Computed values

- TiPd7 (Fm-3m): DFT (r2SCAN) formation energy from the elements -0.32 eV/atom
- HfAl3 (Pm-3m), on the lattice of HfIr3: DFT (PBEsol) intrinsic resistivity at 300 K 5.7 uOhm cm; vs measured: unstrained HfAl3 (I4/mmm): resistivity 16.8 μΩ cm (293 K)
- Mn2OCl2 (Fdd2): DFT (r2SCAN) E(lowest non-FM order) − E(FM) -105 meV per magnetic atom
- Be5Zr (P6/mmm): r²SCAN+rVV10 density 3.64 g/cc, decomposition energy (negative if stable) -24 meV/atom, cohesion energy 4.50 eV/atom, density of states at the Fermi level 0.27 per eV per atom; vs measured: density 3.598 g/cm³ (X-ray density)
- rock salt europium(II) sulfide (Fm-3m): r²SCAN+rVV10 net magnetic moment μ 3.50 Bohr magnetons per atom; vs measured: saturation moment per atom 3.5 μB (NaCl type, low temperature)
- ordered MoAs0.5Sb0.5 (P-6m2): PET-OMAD-S (machine-learned potential) Hill shear modulus 85.62 GPa, polycrystalline Young's modulus (Hill) 219.3 GPa, stiffness matrix element C11 222.6 GPa, stiffness matrix element C12 94.46 GPa, stiffness matrix element C13 153.0 GPa, stiffness matrix element C33 327.6 GPa
- YbCl2 (ytterbium(II) chloride) (Pnnm): DFT (r2SCAN) mean atomic volume 27.9 Å³ per atom; vs measured: YbCl2 (Pbca): volume 25.61 Å³/atom (diffraction)
- ThCu2P2 (P-3m1): DFT (r2SCAN) calculated electronic band gap 0.24 eV
- InNaSe2 (R-3m): optB88-vdW m_e* 0.10 m_0
- Ba3Ta2O7 (I4/mmm): DFT (r2SCAN) density 8.14 g/cc, cohesion energy 6.58 eV/atom, density of states at the Fermi level 0.23 per eV per atom
- K4IF3 (Pm-3m): PBE+D3(BJ) (remark: doubtful: the cell and its end members may not have kept one structure) mixing enthalpy with respect to Fm-3m KI and Fm-3m KF 298.5 meV/atom
- rock-salt BaS (Fm-3m), -1% biaxial strain in the (001) plane: PBE+D3(BJ) hole effective mass m_h* harmonically averaged over directions 0.545 m_0, energy difference ΔE with respect to the unstrained lattice 2.656 meV/atom, average in-plane normal stress (+ tensile, − compressive) -1.222 GPa